With hybrid DFT (HSE06), we obtain for LiNd2RuO6 [P21/c] (remark: 4f levels left out) a theoretical direct band gap of 2.55 eV.
With hybrid DFT (HSE06), we obtain for CePuBr5 [P21/m] a theoretical direct band gap of 0.61 eV.
With hybrid DFT (HSE06), we obtain for CuHgPuO5 [C2/c] a theoretical direct band gap of 2.40 eV.
With hybrid DFT (HSE06), we obtain for Rb2BaU2S7 [I4/mmm] a theoretical direct band gap of 2.03 eV.
With hybrid DFT (HSE06), we obtain for ordered Hf0.5Ti0.5O2 [P1] a theoretical direct band gap of 4.63 eV, a theoretical Eg (with SOC) of 4.63 eV and a theoretical direct gap Eg,dir with spin-orbit coupling included of 4.63 eV. As measured, Hf0.5Ti0.5O2 (orthorhombic, Pbcn) has an optical gap of 3.42 eV (film, annealed, indirect allowed transition, XPS Hf:Ti 0.38:0.62, optical absorption).
With hybrid DFT (HSE06), we obtain for CsScV2O7 [C2] a theoretical direct band gap of 5.05 eV and a theoretical Eg (with SOC) of 5.05 eV.
With HSEsol, we obtain for terbium manganite (TbMnO3) [Pnma] (remark: 4f levels left out) a theoretical direct band gap of 2.98 eV. When it is measured, the smallest direct gap is 1.7 eV (single crystal, 295 K, ellipsometry).
With hybrid DFT (HSE06), we obtain for C18H12CuS12 [P-1] a theoretical direct band gap of 0.32 eV.
With hybrid DFT (HSE06), we obtain for Nb3V3S8 [Pmm2] a theoretical direct band gap of 1.01 eV.
Calculations on Cu2V2O7 [P-1] with r²SCAN+U yield a theoretical direct band gap of 2.11 eV.
With r²SCAN+rVV10, we obtain for Cs6AlAs3 [P21/m] a theoretical direct band gap of 1.23 eV.
With hybrid DFT (HSE06), we obtain for FrTaBr6 [C2/c] a theoretical direct band gap of 3.02 eV, a theoretical Eg (with SOC) of 2.72 eV and a theoretical direct gap Eg,dir with spin-orbit coupling included of 2.77 eV.